DFT results

* NaAuTe2 in P2_1/c: r2SCAN+rVV10 shortest Au–Te distance 2.65 Å, shortest Na–Te distance 3.14 Å
* alpha-tin, p-type transport: r2SCAN + spin-orbit coupling (remark: The undoped crystal's own electrons and holes change the coefficient by 10 μV/K or more up to 10¹⁹ per cm³ at 300 K, up to 10²⁰ at 600 K and up to 10²⁰ at 900 K, and the second set's often at heavier doping and lower temperature too. Those values, of which some even have their sign reversed, hang on the overlap, and on giving electrons and holes the same relaxation time. r2SCAN can close a real gap. HSE06 gives these bands no gap) S at carrier concentration 1e+18 cm⁻³ and T = 600 K -86 μV K⁻¹, S at carrier concentration 1e+19 cm⁻³ and T = 600 K -78 μV K⁻¹, S at carrier concentration 1e+20 cm⁻³ and T = 600 K 39 μV K⁻¹, S at carrier concentration 1e+21 cm⁻³ and T = 600 K 48 μV K⁻¹
* cubic MgCu2(110)/orthorhombic Ba2ZnBi2(010): r2SCAN+rVV10 minimum interfacial distance 2.78 Å, dipole-induced potential shift at the interface 1.52 eV
* TaMo3 in Immm: PBEsol + spin-orbit coupling a-axis plasma energy 7.4 eV, plasma energy ħω_p in the b direction 7.5 eV, Drude plasma energy ħω_p in the c direction 6.5 eV
* Ti2Ni3Zn in P4/mmm: r2SCAN plasma frequency 3.72 eV, RMS Fermi velocity 2.79 ×10⁵ m/s, figure of merit ρ0λ 11.0 ×10⁻¹⁶ Ω m², lowest plasma frequency ωp 3.50 eV, maximum plasma frequency 3.83 eV, product of resistivity and electron mean free path along the most favourable axis 10.8 ×10⁻¹⁶ Ω m²
* tetragonal bismuth oxide iodide, mobile electrons: r2SCAN + spin-orbit coupling S at carrier concentration 1e+18 cm⁻³ and T = 900 K -556 μV K⁻¹, S at carrier concentration 1e+19 cm⁻³ and T = 900 K -358 μV K⁻¹, S at carrier concentration 1e+20 cm⁻³ and T = 900 K -167 μV K⁻¹, S at carrier concentration 1e+21 cm⁻³ and T = 900 K -79 μV K⁻¹
* Sr2LaFe3O9 in P-3m1, +1% (0001) biaxial strain: mBEEF near-Fermi-level density of states (DOS, window half-width ≈ 0.4 eV) 0.218 states/eV per atom, near-EF spin polarization -7.18 %, largest on-site spin moment 3.550 μB; vs experimental value: unstrained Sr2LaFe3O9 (P-3c1): ordered moment = 2.53 μB (for Fe, 5 K, neutron powder diffraction)
* V3Ir2Pt in P4/mmm, (001) surface, ending in half a plane of Pt over V: r2SCAN work function Φ 4.4 eV
* Y3O4Br in Cmcm, substitutional C impurity at the O site, at (0, 0.27, 0.09), Wyckoff 8f: r2SCAN with HSE06 band edges (remark: further charges may be stable) emission linewidth at 300 K for hole capture by the 0 charge state 0.78 eV
* Fe(C4H4N8)(SCN)2·2H2O in P-1: r2SCAN+rVV10 rms displacement of O along the a axis at 298 K 0.124 Å, root-mean-square displacement of oxygen atoms along b at 298 K 0.142 Å, root-mean-square displacement of oxygen along the c axis at 298 K 0.141 Å, rms displacement of N along the a axis at 298 K 0.119 Å, root-mean-square displacement of nitrogen atoms along b at 298 K 0.128 Å, root-mean-square displacement of nitrogen along the c axis at 298 K 0.115 Å
* ScPtCuZn in F-43m: WC (remark: doubtful: it includes the strain energy of another functional's geometry) heat of formation -0.6 eV atom⁻¹
* ordered In0.25Al0.75N in Cm: r2SCAN bulk modulus 189 GPa
* Mn3W(PO4)6 in R3: r2SCAN+U EFG tensor eigenvalue Vzz for W -0.78 ×10²¹ V/m², EFG asymmetry (W) 0.00
* (1 1 -1) LaCuTe2 surface in P2_1/c: r2SCAN+rVV10 surface energy per unit area 0.5 J/m2
* Cu2ZrTeSeS in C2/m, holes: r2SCAN + spin-orbit coupling (remark: The undoped crystal's own electrons and holes change the coefficient by 10 μV/K or more up to 10¹⁹ per cm³ at 600 K and up to 10¹⁹ at 900 K, and the second set's often at heavier doping and lower temperature too. Those values hang on the gap, and on giving electrons and holes the same relaxation time. r2SCAN usually makes a gap too narrow. HSE06 gives these bands a gap of 0.70 eV) peak thermoelectric power factor per relaxation time at 300 K 6.1 ×10¹⁰ W/(m K² s), peak thermoelectric power factor per relaxation time at 600 K 12 ×10¹⁰ W/(m K² s), peak thermoelectric power factor per relaxation time at 900 K 16 ×10¹⁰ W/(m K² s)
* Mn2FeAlC in P4/mmm: r2SCAN density of states at the Fermi level 0.32 per eV per atom